First-principles data

- monoclinic AuYBaSe3 (P21/m): DFT-HSE06 calculated smallest valence-to-conduction band separation at the same k-point 1.26 eV, calculated E_gap with SO coupling 1.17 eV
- triclinic RuPbF6 (P-1): DFT-HSE06 calculated smallest valence-to-conduction band separation at the same k-point 2.30 eV
- SmMo2SbO9 (C2/c): DFT-HSE06 (remark: 4f levels left out) calculated smallest valence-to-conduction band separation at the same k-point 4.30 eV, calculated E_gap with SO coupling 4.25 eV, calculated smallest same-k valence-to-conduction gap with SOC 4.29 eV
- triclinic Pb2V2O11Se2 (P-1): LAK calculated smallest valence-to-conduction band separation at the same k-point 2.76 eV
- monoclinic NpCeLi2Se4 (P2/m): DFT-HSE06 calculated smallest valence-to-conduction band separation at the same k-point 1.50 eV
- monoclinic CoGeSe (P21): DFT-HSE06 calculated smallest valence-to-conduction band separation at the same k-point 0.87 eV, calculated E_gap with SO coupling 0.81 eV
- tetragonal Cd2TeS (P-4m2): DFT-HSE06 calculated smallest valence-to-conduction band separation at the same k-point 1.38 eV, calculated E_gap with SO coupling 1.15 eV, calculated smallest same-k valence-to-conduction gap with SOC 1.15 eV
- CsRb3Cl4 (Cmmm): DFT-HSE06 calculated smallest valence-to-conduction band separation at the same k-point 6.27 eV, calculated E_gap with SO coupling 6.22 eV
- monoclinic Ba5CAs2 (P21): DFT-r2SCAN calculated smallest valence-to-conduction band separation at the same k-point 0.30 eV
- orthorhombic Rb2SeS (Cmcm): r2SCAN+rVV10 calculated smallest valence-to-conduction band separation at the same k-point 1.28 eV
- RbPrNb2O7 (Imma): DFT-HSE06 (remark: 4f levels left out) calculated smallest valence-to-conduction band separation at the same k-point 3.44 eV
- trigonal Fe2GdBa3O9 (P3m1): DFT-HSE06 calculated smallest valence-to-conduction band separation at the same k-point 0.93 eV
- triclinic Zn3(HPO4)(SeO3)2·H2O (P-1): DFT-HSE06 calculated smallest valence-to-conduction band separation at the same k-point 6.19 eV, calculated E_gap with SO coupling 6.15 eV
- Sr5Al3F19 (I4/m): DFT-HSE06 calculated smallest valence-to-conduction band separation at the same k-point 9.32 eV, calculated E_gap with SO coupling 9.29 eV
- tetragonal ZnTl2CsF5 (I4/mcm): DFT-HSE06 calculated smallest valence-to-conduction band separation at the same k-point 4.26 eV, calculated E_gap with SO coupling 4.13 eV, calculated smallest same-k valence-to-conduction gap with SOC 4.16 eV
- rhombohedral Zn3MgO4 (R3m): DFT-HSE06 calculated smallest valence-to-conduction band separation at the same k-point 2.86 eV; vs measured: Zn3MgO4 (alloy, P63mc): band gap 3.83 eV (film, optical absorption)
- rhombohedral Sn2CaLi2Te4 (R3m): r2SCANh calculated smallest valence-to-conduction band separation at the same k-point 1.32 eV, calculated E_gap with SO coupling 1.09 eV, density 5.02 g/cm3, energy above the lowest-energy combination of other phases 30 meV/atom
- LiMoO(PO4) (P-1): r2SCAN+U calculated smallest valence-to-conduction band separation at the same k-point 1.34 eV
- tetragonal InMg2CuS4 (I-42m): DFT-HSE06 calculated smallest valence-to-conduction band separation at the same k-point 2.41 eV, calculated E_gap with SO coupling 2.39 eV
- B1 magnesium sulfide: DFT-HSE06 calculated smallest valence-to-conduction band separation at the same k-point 4.82 eV
- Mn2ScWO6 (P1): r2SCAN+U calculated smallest valence-to-conduction band separation at the same k-point 1.61 eV
- monoclinic AuZnCuF6 (C2/c): DFT-HSE06 calculated smallest valence-to-conduction band separation at the same k-point 2.92 eV, calculated E_gap with SO coupling 2.89 eV
- cristobalite-type BPO4 (I-4), on the r2SCAN structure: r2SCAN0 calculated smallest valence-to-conduction band separation at the same k-point 10.93 eV
- Sr2(VO)3(SeO3)5 (Pnma): r2SCAN0 calculated smallest valence-to-conduction band separation at the same k-point 5.33 eV
- monoclinic Al4CoB2O10 (P21/c): DFT-HSE06 calculated smallest valence-to-conduction band separation at the same k-point 4.89 eV
- monoclinic CrTlP2Se7 (C2): DFT-HSE06 calculated smallest valence-to-conduction band separation at the same k-point 2.19 eV, calculated E_gap with SO coupling 2.09 eV
- rhombohedral BiCmTe3 (R3m): DFT-HSE06 calculated smallest valence-to-conduction band separation at the same k-point 1.34 eV
- orthorhombic hafnium germanate (HfGeO4) (Cmmm): DFT-HSE06 calculated smallest valence-to-conduction band separation at the same k-point 3.37 eV, calculated E_gap with SO coupling 3.37 eV
- orthorhombic barium zinc oxysulfide (BaZnOS) (Cmcm): rev-vdW-DF2 calculated smallest valence-to-conduction band separation at the same k-point 2.32 eV
- tetragonal lanthanum niobate (LaNbO4) (I41/amd): DFT-HSE06 calculated smallest valence-to-conduction band separation at the same k-point 5.84 eV, calculated E_gap with SO coupling 5.74 eV; vs measured: LaNbO4 (C2/c): optical gap 4.35 eV (from a fit that allows for excitons, at an unstated temperature, by diffuse reflectance, on a powder); LaNbO4 (monoclinic fergusonite, C2/c): band gap 4.35 eV (powder, UV-vis diffuse reflectance)
- orthorhombic ThBa3Se7 (Imm2), on the r2SCAN+rVV10 structure: CAM-B3LYP calculated smallest valence-to-conduction band separation at the same k-point 4.55 eV
- monoclinic MoSrON2 (P21/c): DFT-HSE06 calculated smallest valence-to-conduction band separation at the same k-point 1.49 eV, calculated E_gap with SO coupling 1.48 eV